Calculated properties

Measurements on Ca2Si (Pnma) find a formation enthalpy of -168 kJ/mol (powder, 298 K, Knudsen effusion mass spectrometry and microbalance). Ca2Si in No. 194 was studied in r²SCAN, where its heat of formation equals -0.5 eV/atom.

Within r²SCAN, Nb4N5 in I4/m (at 300 K) (remark: metallic, and in good metals electrons carry most of the heat; the lattice part leaves out scattering by electrons, so may be too high) is found to have a κe (Wiedemann–Franz, 300 K) of 6.7 W/m·K, a κL ∥ a (within one 100 nm grain) of 7.0 W/m·K, a lattice thermal conductivity along the b axis within a single 100 nm grain of 7.0 W/m·K and a lattice thermal conductivity along the c axis within a single 100 nm grain of 11 W/m·K.